Q: What does r2SCAN give for Sc3Mg2Mo6In4C6 in P-3c1?
A: The density is 6.67 g/cm³, the energy above competing phases is 46 meV/atom, the cohesive energy is 5.27 eV/atom and the states at Fermi level is 0.42 per eV per atom.

Q: What does r2SCAN give for V5Ga2Si in I4/mcm?
A: The elastic constant (C11) is 306 GPa, the elastic constant (C12) is 38.0 GPa, the elastic constant (C13) is 90.6 GPa, the elastic constant (C33) is 253 GPa, the elastic constant (C44) is 93.6 GPa and the elastic constant (C66) is 103 GPa.

Task: estimate the r2SCAN result for MgIrP in P21/c.
Answer: electrons per atom (filled shells, Ir 5d) 8.2, band centre from the Fermi level (filled shells, Ir 5d) -3.57 eV, electrons per atom (filled shells, P 3p) 3.7 and band centre from the Fermi level (filled shells, P 3p) -5.78 eV

Q: What does HSE06 give for a randomly substituted solid solution of Cu2CdSi0.5Ge0.5S4 in Pmn21?
A: The calculated band gap is 2.0 eV.

Q: What does r2SCAN give for HfNb5C4 in C2/m?
A: The field gradient Vzz (Hf) is -0.97 ×10²¹ V/m², the field gradient's asymmetry (Hf) is 0.68, the quadrupole coupling size (Hf) is 79.3 MHz and the highest NQR line (Hf) is 16.1 MHz.

Q: What does r2SCAN+rVV10 give for K2LiMgCl5 in Cmc21?
A: The energy above hull is 20 meV/atom, the cohesive energy is 3.55 eV/atom and the density is 2.19 g/cm³.

Q: What does PBEsol give for BaGd2Se3 in C2/m (+0.8% biaxial strain parallel to (100))?
A: The longest distance from Ba to its first shell of neighbours is 3.203 Å and the strain normal to the (100) plane is -0.735 %.

In experiments on C16H4Cl4N4 (P-1), the volume is 12.89 Å³/atom (296 K, diffraction).
Task: estimate the HSE06+D3(BJ) result for C16H4Cl4N4 in P-1.
Answer: volume 13 Å³/atom